Simulation summary

According to r2SCAN, Ba2(O2)F2 in C2/m has a volume of 18.0 Å³/atom.

At the r2SCAN level, TaW in No. 227 shows a volume of 16.8 Å³/atom.

According to revTPSS, CdHfN2 in R-3m has a volume of 12.7 Å³/atom.

At the r2SCAN level, GeHf2N4 in No. 62 shows a volume of 10.9 Å³/atom.

According to r²SCAN+rVV10, C11H16N2O6Zn in No. 1 has a volume of 8.6 Å³/atom. In experiments on C11H16N2O6Zn (P1), the volume is 9.00 Å³/atom (296 K, diffraction).

According to HSE06, Ca2LaO6Ta in No. 148 has a volume of 14.4 Å³/atom.

At the r2SCAN level, HfCuAl in Imma shows a volume of 15.8 Å³/atom.

According to OFR2, NbVW2 in No. 225 has a volume of 15.4 Å³/atom.